We ran LDA on Li in Im-3m (-0.8% biaxial strain in the (001) plane) and found that its density of electronic states g(E) within roughly 0.2 eV on either side of the Fermi level is 0.477 states/eV per atom, its mean Fermi velocity ⟨vF⟩ is 8.235 10⁵ m/s, its intraband plasma frequency ωp (isotropic average) is 6.845 eV, its basal-plane Drude plasma energy ħω_p is 6.858 eV, its c-axis Drude plasma frequency is 6.820 eV and its (ρλ)_avg over directions is 8.980 10⁻¹⁶ Ω m². As measured, unstrained Li (Im-3m) has a plasma energy of 6.4 eV (by fitting optical data). When Ca3Mg2P8 in C2/m is calculated with GW (G0W0 from r2SCAN), the calculated electronic band gap is 1.86 eV. When Ba₂Hf₃O₈ in P4̄m2 is calculated with r2SCANh, the mean atomic volume is 14.3 A^3/atom. When RbOsReO8 in I-4 is calculated with r2SCAN, the mass density is 4.29 g/cc, the E_hull (compound itself excluded from the hull) is 28 meV/atom and the atomization energy per atom is 5.11 eV per atom. When Au₃Al in Pm3̄m is calculated with r2SCAN, the compression modulus is 152 GPa. When SrHfSiO₅ in C2/c (temperature: 1200) is calculated with PET-MAD corrected by r2SCAN, by heating in classical dynamics, the transition temperature Ttr for the first symmetry change of the mean structure (MD, DFT-corrected interatomic potential) is 112 K. When KMo₂Br₇ in Fmm2 is calculated with r2SCAN+rVV10, the mass density is 4.65 g/cc, the E_hull (compound itself excluded from the hull) is 32 meV/atom and the atomization energy per atom is 3.32 eV per atom. We ran r2SCAN on Li₂GeF₆ in P3̄1m and found that its calculated direct gap Eg^dir is 7.41 eV. When IrSbTe in Pca2₁ is calculated with PBE, the mass density is 10.75 g/cc, the E_hull (compound itself excluded from the hull) is -77 meV/atom and the atomization energy per atom is 4.54 eV per atom. Experiment gives IrSbTe (pyrite type, P213) a density of 11.2 g/cm³ (298 K, ordered, X-ray density). When AlHS₂ in Cc (gap: HSE06, wavelength: 589, thickness: 500) is calculated with an independent-particle absorption spectrum (r2SCAN, shifted to HSE06's gap), the Abbe's number is 25.6. When HfTaC₂ in P4/mmm is calculated with r2SCAN, the Debye temperature derived from elastic moduli is 584.0 K. We ran r2SCAN on LuSe2S in Cmcm and found that its photon-energy span of the optically clear window above the lowest-lying plasmon mode is 0.00 eV, its width of the energy window where the principal components of Re ε differ in sign is 2.71 eV, its chroma C* is 14, its perceptual lightness L* is 86, its CIELAB red–green component is -5 and its CIE b* is 13. We ran r2SCAN on KNO₂ in Cm and found that its magnetic moment per atom is 0.00 Bohr magnetons per atom. When TlTeO₂F in Cm is calculated with HSE06, the calculated direct gap Eg^dir is 3.64 eV. When Ga₃P₂Sb in I4̄m2 is calculated with PET-OMAD-S (machine-learned potential), the G_Hill is 35.78 GPa, the Young's modulus E in the Hill approximation is 90.81 GPa, the c11 is 118.8 GPa, the c12 is 28.20 GPa, the c13 is 49.01 GPa and the c33 is 99.83 GPa. When Zr₂Si₂SbTe in P4mm is calculated with r2SCAN, the magnetic moment per atom is 0.00 Bohr magnetons per atom.